First-principles data

BaCuCmTe3 [Cmcm] was studied in r²SCAN+rVV10, where its largest spin moment within a sphere equals 6.80 μB, its mean spin splitting in the top 1 eV of filled states equals 0.020 eV, its mean spin splitting in the bottom 1 eV of empty states equals 0.007 eV and its best other order less best altermagnet equals -0.2 meV per magnetic atom.
Tl4CdI6 [P4/mnc] (after r2SCAN+rVV10 structural relaxation) was studied in r²SCANh, where its computed band gap equals 2.82 eV. When Tl4CdI6 (P4/mnc) is measured, the band gap is 2.8 eV (direct).
Within HSE06 hybrid DFT, CoSc7Br12 [R-3] is found to have a computed least direct gap of 0.75 eV and a computed band gap with spin-orbit coupling of 0.72 eV.
Negative charge carriers (e⁻) in Mg2HgCdS4 [I-42m] was studied in HSE06 + spin-orbit coupling, where its Seebeck coefficient at 600 K (doping 1e+18 per cm³) equals -391 μV/K, its Seebeck coefficient at 600 K (doping 1e+19 per cm³) equals -202 μV/K and its Seebeck coefficient at 600 K (doping 1e+20 per cm³) equals -66 μV/K.
Within r²SCAN+rVV10 with HSE06 band edges, monolayer GaSe on NbSe2 (remark: this method failed a lab check: a barrier's change between two contacts, against spectra) is found to have an electron barrier of 2.13 eV and a hole barrier of 0.859 eV.
Within r2SCAN meta-GGA, Sr2Zr3O8 [C2/m] is found to have a formation energy of -3.62 eV per atom.
Within r²SCAN with HSE06 band edges, F on the O site (FO) in monoclinic AlNbO4 (on the 4i (0.14, 0, 0.03) site) is found to have a unpaired electrons (charge +1) of 0.00 and a unpaired electrons (charge 0) of 1.
Within r²SCAN+rVV10, F-43m CdS(111)A on P63/mmc InSe(0001) is found to have a work of separation of 0.37 J/m², a shortest distance across of 3.06 Å and an interface dipole of 0.42 eV.
Within rev-vdW-DF2, Li2B4O7 [I4_1cd] is found to have an isotropic shear modulus of 43.9 GPa, an isotropic Young's modulus of 96.1 GPa, an isotropic Poisson's ratio of 0.0949, an elastic constant C11 of 128 GPa, an elastic constant C12 of -4.2 GPa and an elastic constant C13 of 23.3 GPa. Experimentally, it has a C11 of 127.6 GPa (single crystal, 298 K, plate resonance), a C12 of 1.5 GPa (tetragonal) and a C13 of 30 GPa (single crystal).
Within r²SCAN+rVV10, Ba3GeCl2 [Immm] is found to have an electrons per atom (filled shells, Cl 3p) of 5.8 and a band centre from the Fermi level (filled shells, Cl 3p) of -6.01 eV.
N on the Te site (NTe) in Hg2ZnTe3 [Cc] (Wyckoff position 4a (0.12, 0.43, 0.36)) was studied in HSE06 hybrid DFT, where its transition level above valence band (0/-1) equals 0.01 eV and its transition level below conduction band (0/-1) equals 0.65 eV.
Within r2SCAN meta-GGA, Na3Bi2NpS6 [C2/m] is found to have a largest spin moment within a sphere of 3.66 μB.
Within r²SCAN+rVV10, Ta3Te2Se4 [P-6m2] is found to have a magnetisation of 0.12 T and a spin polarisation at Fermi level of -28 %.
ordered AlSe0.5S0.5 [P2_1/m] was studied in r²SCAN+D3(BJ), where its formation energy equals -0.92 eV per atom.
Within AM05, TaRu3Co2 [P-6m2] is found to have a magnetic moment of 0.34 μB per atom.
Within DFT (PBEsol), CrP [I4_1md] is found to have a volume of 11.9 Å³ per atom. In experiments on CrP (Pnma), the volume is 12.47 Å³/atom (diffraction).
TiAuIn2 [P4/mmm] (-1.2% strain applied along the [001] axis) was studied in HSE06 hybrid DFT, where its lowest optical phonon at the zone centre (negative if imaginary) equals 54.83 cm⁻¹.
Na6SeO6 [R-3] was studied in r²SCAN shifted to the HSE06 gap, where its onset of direct absorption at 1 per μm equals 3.66 eV, its computed onset above band gap equals 0.60 eV, its onset of direct absorption at 10 per μm equals 4.20 eV, its direct absorption at 589 nm equals 0.00 per μm and its efficiency of an ideal solar cell 0.5 μm thick by direct absorption equals 0.9 %.
C10H10F4N3NbO [Cc] was studied in r²SCAN + spin-orbit coupling, where its valence spin splitting equals 0.00 meV and its conduction spin splitting equals 0.00 meV.
Within HSE06 + spin-orbit coupling, electrons in hexagonal ZnIn2S4 [P-3m1] is found to have a Seebeck coefficient at 300 K (doping 1e+18 per cm³) of -332 μV/K, a Seebeck coefficient at 300 K (doping 1e+19 per cm³) of -152 μV/K and a Seebeck coefficient at 300 K (doping 1e+20 per cm³) of -28 μV/K.
BaMg2Bi2 [P-3m1] was studied in r²SCAN+rVV10, where its rms displacement along one axis at 298 K (Ba) equals 0.110 Å, its rms displacement along one axis at 298 K (Mg) equals 0.119 Å and its rms displacement along one axis at 298 K (Bi) equals 0.103 Å.
CuInSiTe4 [I-4] (temperature: 300) was studied in Boltzmann equation in PET-MAD, on a structure that the potential relaxed and DFT didn't, where its share of the lattice thermal conductivity that is tunnelling between modes at 300 K by the Boltzmann equation in a learned potential equals 0.94 %, its share of the heat-carrying phonons' scattering that is by four-phonon collisions at 300 K by the Boltzmann equation in a learned potential equals 11.0 %, its free path beyond which half of the heat is carried at 300 K by the Boltzmann equation in a learned potential equals 110.5 nm, its lattice thermal conductivity along a at 300 K by the Boltzmann equation in a learned potential equals 4.02 W/(m K), its lattice thermal conductivity along b at 300 K by the Boltzmann equation in a learned potential equals 4.02 W/(m K) and its lattice thermal conductivity along c at 300 K by the Boltzmann equation in a learned potential equals 6.04 W/(m K).
Within r2SCAN meta-GGA, Mg2CoGe2 [C2/m] is found to have an elastic constant (C46) of 3.0 GPa.
Within r2SCAN meta-GGA, FeNi2Al4 [R-3m] is found to have a bulk modulus of 139 GPa.
The N–P complex (NO–PSi) in zircon-type ZrSiO4 was studied in PBE0 (remark: N_O–P_Si(+5) may not be converged; the host may rearrange around N_O–P_Si(+5); the host may rearrange around N_O(+4)), where its binding energy (positive if they attract) (N_O(+4) + P_Si(+1) → N_O–P_Si(+5)) equals -1.85 eV.
MnFePd4Ga2 [P4/mmm] was studied in r²SCAN + spin-orbit coupling, where its orbital moments (spins along c, Pd) equals 0.012 μB and its orbital moments (spins along a, Pd) equals 0.013 μB.
Ti on Al's site in 4H-AlN [P63mc] (site 2a at 0 0 0) was studied in r²SCAN with HSE06 band edges, where its unpaired electrons (charge +1) equals 0.00, its unpaired electrons (charge 0) equals 1 and its unpaired electrons (charge -1) equals 2.
PtCu5Ga2 [Pbam] was studied in r2SCAN meta-GGA, where its plasma frequency equals 5.68 eV, its rms Fermi velocity equals 6.96 ×10⁵ m/s, its resistivity times mean free path equals 11.4 ×10⁻¹⁶ Ω m², its lowest plasma frequency equals 5.46 eV, its highest plasma frequency equals 5.79 eV and its resistivity times mean free path along best axis equals 11.2 ×10⁻¹⁶ Ω m².
Within r2SCAN meta-GGA, Y3CoAl3Sn2 [P-62m] is found to have an electrons per atom (filled shells, Y 4d) of 2.2, a band centre from the Fermi level (filled shells, Y 4d) of -2.40 eV, an electrons per atom (filled shells, Co 3d) of 7.9, a band centre from the Fermi level (filled shells, Co 3d) of -1.74 eV, an electrons per atom (filled shells, Al 3p) of 2.2 and a band centre from the Fermi level (filled shells, Al 3p) of -3.36 eV.
Mo on Ca's site in scheelite-type CaMoO4 [I41/a] was studied in HSE06 hybrid DFT, where its zero phonon line (hole capture at charge +1) equals 2.62 eV, its relaxation energy (hole capture at charge +1) equals 1.08 eV, its mean phonon energy (hole capture at charge +1) equals 73 meV, its classical barrier to nonradiative capture (hole capture at charge +1) equals 0.55 eV, its emission peak if radiative (hole capture at charge +1) equals 1.54 eV and its emission width at 300 K (hole capture at charge +1) equals 0.70 eV.
Within r²SCAN+U+rVV10, C12H20Ca2CuN6O22 [P-1] is found to have a site moments (Cu) of 0.71 μB.
YPtGa5 [P4/mmm] was studied in r2SCAN meta-GGA, where its bulk modulus equals 93 GPa.